Simulation summary

formula, space group, theory, remark, result, experimental value
C18H16IS8, P-1, r2SCAN+rVV10, -, energy above the convex hull 189 meV/atom; E_coh per atom 4.63 eV atom⁻¹; density of states at the Fermi level 0.11 per eV per atom; bare electronic specific heat coefficient γ 11.6 mJ/(mol K²); density 1.95 g/cc; ΔH_f (incl. SOC) 0.070 eV atom⁻¹, -
AuCu3-type TmPt3, -, DFT-r2SCAN, 4f levels left out, energy above the convex hull 0.0 meV/atom; density of states at the Fermi level 0.72 per eV per atom; bare electronic specific heat coefficient γ 6.84 mJ/(mol K²); density 18.77 g/cc; ΔH_f (incl. SOC) -1.137 eV atom⁻¹, formation enthalpy -364 kJ/mol (by direct synthesis calorimetry)
trigonal Ni-In-Ga compound Ni2InGa2, #164, DFT-r2SCAN, -, energy above the convex hull 69 meV/atom; E_coh per atom 3.77 eV atom⁻¹; density of states at the Fermi level 0.30 per eV per atom; bare electronic specific heat coefficient γ 3.55 mJ/(mol K²); density 8.17 g/cc, -
rhombohedral rhodium selenide (Rh3Se8), #148, DFT-r2SCAN, -, energy above the convex hull 0.0 meV/atom; E_coh per atom 3.78 eV atom⁻¹; density of states at the Fermi level 0.27 per eV per atom; bare electronic specific heat coefficient γ 7.0 mJ/(mol K²); density 7.16 g/cc, -
monoclinic scandium nickel germanide (Sc3NiGe3), #12, DFT-r2SCAN, -, energy above the convex hull 4 meV/atom; E_coh per atom 4.92 eV atom⁻¹; density of states at the Fermi level 0.44 per eV per atom; bare electronic specific heat coefficient γ 7.21 mJ/(mol K²); density 5.56 g/cc, -
orthorhombic yttrium platinum silicide (Y3Pt4Si4), #71, DFT-r2SCAN, -, energy above the convex hull 66 meV/atom; E_coh per atom 6.06 eV atom⁻¹; density of states at the Fermi level 0.31 per eV per atom; bare electronic specific heat coefficient γ 8.1 mJ/(mol K²); density 9.91 g/cc; ΔH_f (incl. SOC) -1.156 eV atom⁻¹, -
monoclinic gold scandium selenide (AuSc6Se5), #12, DFT-r2SCAN, -, energy above the convex hull 11 meV/atom; E_coh per atom 5.01 eV atom⁻¹; density of states at the Fermi level 0.33 per eV per atom; bare electronic specific heat coefficient γ 9.4 mJ/(mol K²); density 5.75 g/cc; ΔH_f (incl. SOC) -1.674 eV atom⁻¹, -
La2Ir3Ga5, Ibam, DFT-r2SCAN, -, energy above the convex hull 0.0 meV/atom; E_coh per atom 5.17 eV atom⁻¹; density of states at the Fermi level 0.45 per eV per atom; bare electronic specific heat coefficient γ 10.7 mJ/(mol K²); density 10.54 g/cc; ΔH_f (incl. SOC) -0.823 eV atom⁻¹, -
rhombohedral vanadium boride (VB3), #166, DFT-r2SCAN, -, energy above the convex hull 51 meV/atom; E_coh per atom 6.34 eV atom⁻¹; density of states at the Fermi level 0.13 per eV per atom; bare electronic specific heat coefficient γ 1.20 mJ/(mol K²); density 4.46 g/cc, -
orthorhombic calcium rhodium arsenide (Ca2Rh3As4), #69, DFT-r2SCAN, -, energy above the convex hull 127 meV/atom; E_coh per atom 4.33 eV atom⁻¹; density of states at the Fermi level 0.50 per eV per atom; bare electronic specific heat coefficient γ 10.53 mJ/(mol K²); density 6.56 g/cc, -
tetragonal potassium nickel bromide (K2NiBr5), #123, r2SCAN+U+rVV10, -, energy above the convex hull 101 meV/atom; density of states at the Fermi level 0.25 per eV per atom; bare electronic specific heat coefficient γ 4.80 mJ/(mol K²); density 3.61 g/cc, -
Y3Au2Al4, C2/m, DFT-r2SCAN, -, energy above the convex hull 35 meV/atom; E_coh per atom 4.48 eV atom⁻¹; density of states at the Fermi level 0.38 per eV per atom; bare electronic specific heat coefficient γ 8.10 mJ/(mol K²); density 6.68 g/cc; ΔH_f (incl. SOC) -0.769 eV atom⁻¹, -
rhombohedral vanadium iron silicide (VFe11Si4), #166, DFT-r2SCAN, -, energy above the convex hull 17 meV/atom; E_coh per atom 4.90 eV atom⁻¹; density of states at the Fermi level 0.57 per eV per atom; bare electronic specific heat coefficient γ 21.6 mJ/(mol K²); density 7.28 g/cc, -
rhombohedral silver manganese scandium selenide (Ag3MnSc3Se8), #166, DFT-r2SCAN, -, energy above the convex hull 59 meV/atom; E_coh per atom 4.04 eV atom⁻¹; density of states at the Fermi level 0.07 per eV per atom; bare electronic specific heat coefficient γ 2.4 mJ/(mol K²); density 5.54 g/cc, -
monoclinic hafnium indium nitride (Hf4InN), #10, DFT-r2SCAN, -, energy above the convex hull 70 meV/atom; E_coh per atom 6.18 eV atom⁻¹; density of states at the Fermi level 0.42 per eV per atom; bare electronic specific heat coefficient γ 5.88 mJ/(mol K²); density 12.45 g/cc; ΔH_f (incl. SOC) -0.741 eV atom⁻¹, -
WNiRh, Imm2, DFT-r2SCAN, -, energy above the convex hull 32 meV/atom; E_coh per atom 6.16 eV atom⁻¹; density of states at the Fermi level 0.67 per eV per atom; bare electronic specific heat coefficient γ 4.74 mJ/(mol K²); density 14.39 g/cc; ΔH_f (incl. SOC) -0.125 eV atom⁻¹, -
HfTaNiP, P21/m, DFT-r2SCAN, -, energy above the convex hull 43 meV/atom; E_coh per atom 6.48 eV atom⁻¹; density of states at the Fermi level 0.63 per eV per atom; bare electronic specific heat coefficient γ 5.92 mJ/(mol K²); density 12.35 g/cc; ΔH_f (incl. SOC) -0.890 eV atom⁻¹, -
orthorhombic N1 Si1 Y3, #63, DFT-r2SCAN, -, energy above the convex hull 81 meV/atom; E_coh per atom 5.48 eV atom⁻¹; density of states at the Fermi level 0.52 per eV per atom; bare electronic specific heat coefficient γ 6.10 mJ/(mol K²); density 4.91 g/cc, -
tetragonal Sr-Mg-Pd-In compound Sr2MgPd4In3, #115, DFT-r2SCAN, -, energy above the convex hull 47 meV/atom; E_coh per atom 3.56 eV atom⁻¹; density of states at the Fermi level 0.47 per eV per atom; bare electronic specific heat coefficient γ 11.1 mJ/(mol K²); density 6.92 g/cc, -
tetragonal Hf-Fe-Ni compound Hf2FeNi, #123, DFT-r2SCAN, -, energy above the convex hull 67 meV/atom; E_coh per atom 5.79 eV atom⁻¹; density of states at the Fermi level 0.68 per eV per atom; bare electronic specific heat coefficient γ 6.36 mJ/(mol K²); density 12.4 g/cc; ΔH_f (incl. SOC) -0.291 eV atom⁻¹, -
monoclinic Ca-Ir-Sn compound Ca4IrSn, #15, DFT-r2SCAN, -, energy above the convex hull 39 meV/atom; E_coh per atom 3.65 eV atom⁻¹; density of states at the Fermi level 0.60 per eV per atom; bare electronic specific heat coefficient γ 8.46 mJ/(mol K²); density 4.39 g/cc; ΔH_f (incl. SOC) -0.520 eV atom⁻¹, -
hexagonal sodium molybdenum selenide (NaMo3Se3), #176, DFT-r2SCAN, -, energy above the convex hull 0.0 meV/atom; E_coh per atom 4.40 eV atom⁻¹; density of states at the Fermi level 0.011 per eV per atom; bare electronic specific heat coefficient γ 0.21 mJ/(mol K²); density 6.08 g/cc, -
tetragonal cesium osmium rhodium phosphide (CsOsRhP2), #119, DFT-r2SCAN, -, energy above the convex hull 0.0 meV/atom; E_coh per atom 4.94 eV atom⁻¹; density of states at the Fermi level 0.25 per eV per atom; bare electronic specific heat coefficient γ 2.95 mJ/(mol K²); density 7.13 g/cc; ΔH_f (incl. SOC) -0.727 eV atom⁻¹, -
Sc6PS3, P21/m, DFT-r2SCAN, -, energy above the convex hull 46 meV/atom; E_coh per atom 5.23 eV atom⁻¹; density of states at the Fermi level 0.57 per eV per atom; bare electronic specific heat coefficient γ 13.5 mJ/(mol K²); density 3.42 g/cc, -